| compound | space group | system | functional | remark | result | measured |
|---|---|---|---|---|---|---|
| Au2GaAl6 | Immm, no. 71 | - | r2SCAN | - | avg. Bader charge (Au) -3.92 e; avg. Bader charge (Ga) -2.61 e; avg. Bader charge (Al) 1.74 e | - |
| TiFeCoIn | F-43m, no. 216 | - | r2SCAN | - | rigidity modulus 75.9 GPa; elastic modulus 191 GPa; Poisson coefficient 0.26; calculated density 8.02 g/cm³; hydrostatic bulk modulus 133 GPa; universal elastic anisotropy index 0.25 | - |
| BaSc2Se4 | Pnma | - | r2SCAN+rVV10 | - | E_hull 0.0 meV per atom; cohesive energy 5.21 eV/atom; calculated density 5.03 g/cm³ | - |
| VNi3Pt | Cm, no. 8 | - | r2SCAN | - | principal EFG component V_zz at the V site 0.80 ×10²¹ V/m²; vanadium electric field gradient (EFG) asymmetry parameter 0.83; magnitude of e²qQ/h at the V site 1.01 MHz; maximum vanadium nuclear quadrupole resonance (NQR) frequency 0.200 MHz | - |
| AuPt2Zn | P4/mmm, no. 123 | - | PET-OMat-S (machine-learned potential) | - | C44 61.80 GPa; ν (Hill average) 0.386; longitudinal sound speed in the polycrystalline material 3.752 km s⁻¹; polycrystalline shear wave velocity 1.616 km s⁻¹; Debye temperature from elastic constants 216.9 K | - |
| RaLaCrTiO6 | F-43m, no. 216 | - | r2SCAN+U | - | E_form -3.18 eV/atom | - |
| B1 cesium hydride | - | - | vdW-DF3-opt2 | - | bulk modulus 10 GPa | bulk modulus 8 GPa (powder, high-pressure X-ray diffraction) |
| CaAuGe | P-6m2 | on the lattice of BaAuGe | HSE06 | - | density of states N(E) averaged over approximately E_F ± 0.2 eV 0.404 states/eV per atom; mean magnitude of the group velocity on the Fermi surface 7.695 10⁵ m/s | - |
| Ga4N3Sb | Pm | - | r2SCAN | without LO-TO splitting | ω_max(Γ) 727 cm⁻¹ | - |
| ZrAg/diamond (001) metal-semiconductor junction | - | - | r2SCAN with HSE06 band edges | this method failed its lab check | barrier height Φ_Bn 3.99 eV; barrier height Φ_Bp 1.31 eV | - |
| CdBiSb | C2 | - | r2SCAN+rVV10 | - | elastic constant C44 4.3 GPa; elastic constant C55 4.8 GPa; elastic constant C66 28.6 GPa; elastic constant C15 2.6 GPa; elastic constant C25 2.2 GPa; elastic constant C35 6.4 GPa | - |
| Rb3NpGe2O8 | C2/m, no. 12 | - | r2SCAN | - | net magnetization 0.14 μB per atom | - |